Simulation summary

r2SCAN predicts that ThCr2Si2-type YIr2Si2 has a pressure shift rate of the highest-frequency vibrational mode of 5.0 cm-1/GPa, a −∂ln ν/∂ln V for the topmost phonon mode of 1.95, a lowest Grüneisen parameter among modes from 50 cm-1 upward of 1.21 and a volumetric elastic modulus of 188 GPa. r2SCAN predicts that MgZr4N5 (space group I4/m) has a pressure shift rate of the highest-frequency vibrational mode of 3.6 cm-1/GPa, a −∂ln ν/∂ln V for the topmost phonon mode of 1.61, a lowest Grüneisen parameter among modes from 50 cm-1 upward of 1.06 and a volumetric elastic modulus of 242 GPa. r2SCAN predicts that YCo(CN)6 (space group P6_3/mmc, hexagonal) has a pressure shift rate of the highest-frequency vibrational mode of 13.3 cm-1/GPa, a −∂ln ν/∂ln V for the topmost phonon mode of 0.32, a lowest Grüneisen parameter among modes from 50 cm-1 upward of -21.2 and a volumetric elastic modulus of 55 GPa. r2SCAN predicts that NbSiO4 (space group I41/amd) has a pressure shift rate of the highest-frequency vibrational mode of 5.5 cm-1/GPa, a −∂ln ν/∂ln V for the topmost phonon mode of 1.09, a lowest Grüneisen parameter among modes from 50 cm-1 upward of -5.2 and a volumetric elastic modulus of 211 GPa. r2SCAN gives La2Rh3Si5 (space group Ibam, orthorhombic) a pressure shift rate of the highest-frequency vibrational mode of 5.8 cm-1/GPa, a −∂ln ν/∂ln V for the topmost phonon mode of 2.22, a lowest Grüneisen parameter among modes from 50 cm-1 upward of -2.0 and a volumetric elastic modulus of 142 GPa. r2SCAN predicts that Pt2Ga3 (space group P-3m1, trigonal) has a pressure shift rate of the highest-frequency vibrational mode of 3.1 cm-1/GPa, a −∂ln ν/∂ln V for the topmost phonon mode of 2.14, a lowest Grüneisen parameter among modes from 50 cm-1 upward of 1.7 and a volumetric elastic modulus of 151 GPa. r2SCAN predicts that γ-Ag3SI has a pressure shift rate of the highest-frequency vibrational mode of 8.9 cm-1/GPa, a −∂ln ν/∂ln V for the topmost phonon mode of 1.68, a lowest Grüneisen parameter among modes from 50 cm-1 upward of 1.43 and a volumetric elastic modulus of 47 GPa. r2SCAN gives TiRhSi (space group Pnma, orthorhombic) a pressure shift rate of the highest-frequency vibrational mode of 3.4 cm-1/GPa, a −∂ln ν/∂ln V for the topmost phonon mode of 1.62, a lowest Grüneisen parameter among modes from 50 cm-1 upward of 1.2 and a volumetric elastic modulus of 201 GPa. r2SCAN+rVV10 predicts that ordered Hg0.5Cd0.5Se (space group R3m, rhombohedral) has a pressure shift rate of the highest-frequency vibrational mode of 5.7 cm-1/GPa, a −∂ln ν/∂ln V for the topmost phonon mode of 1.66, a lowest Grüneisen parameter among modes from 50 cm-1 upward of 0.9 and a volumetric elastic modulus of 54 GPa. r2SCAN gives Zr3V3C (space group Fd-3m, cubic) a pressure shift rate of the highest-frequency vibrational mode of 7.3 cm-1/GPa, a −∂ln ν/∂ln V for the topmost phonon mode of 1.36 and a volumetric elastic modulus of 103 GPa. r2SCAN predicts that CaNi4B (space group P6/mmm, hexagonal) has a pressure shift rate of the highest-frequency vibrational mode of 5.7 cm-1/GPa, a −∂ln ν/∂ln V for the topmost phonon mode of 1.32, a lowest Grüneisen parameter among modes from 50 cm-1 upward of 0.1 and a volumetric elastic modulus of 149 GPa. r2SCAN predicts that Mg6SnO8 (space group Fm-3m) has a pressure shift rate of the highest-frequency vibrational mode of 2.5 cm-1/GPa, a −∂ln ν/∂ln V for the topmost phonon mode of 0.55, a lowest Grüneisen parameter among modes from 50 cm-1 upward of 0.46 and a volumetric elastic modulus of 139 GPa. r2SCAN predicts that Ca2MgP2 (space group Cmc2_1, orthorhombic) has a pressure shift rate of the highest-frequency vibrational mode of 8.7 cm-1/GPa, a −∂ln ν/∂ln V for the topmost phonon mode of 1.24, a lowest Grüneisen parameter among modes from 50 cm-1 upward of 0.7 and a volumetric elastic modulus of 52 GPa. r2SCAN+U predicts that PbNiF6 (space group R-3, rhombohedral) has a pressure shift rate of the highest-frequency vibrational mode of 1.7 cm-1/GPa, a −∂ln ν/∂ln V for the topmost phonon mode of 0.09, a lowest Grüneisen parameter among modes from 50 cm-1 upward of -0.6 and a volumetric elastic modulus of 29 GPa. r2SCAN gives stannite-type Cu2ZnSnS4 a pressure shift rate of the highest-frequency vibrational mode of 6.3 cm-1/GPa, a −∂ln ν/∂ln V for the topmost phonon mode of 1.41, a lowest Grüneisen parameter among modes from 50 cm-1 upward of -0.8 and a volumetric elastic modulus of 77 GPa. Experiment gives Cu2ZnSnS4 (ordered kesterite, I-4) a bulk modulus of 74 GPa (300 K, high-pressure powder XRD). r2SCAN predicts that DyCo3B2 (space group P6/mmm) has a pressure shift rate of the highest-frequency vibrational mode of 5.6 cm-1/GPa, a −∂ln ν/∂ln V for the topmost phonon mode of 1.94, a lowest Grüneisen parameter among modes from 50 cm-1 upward of 0.6 and a volumetric elastic modulus of 209 GPa.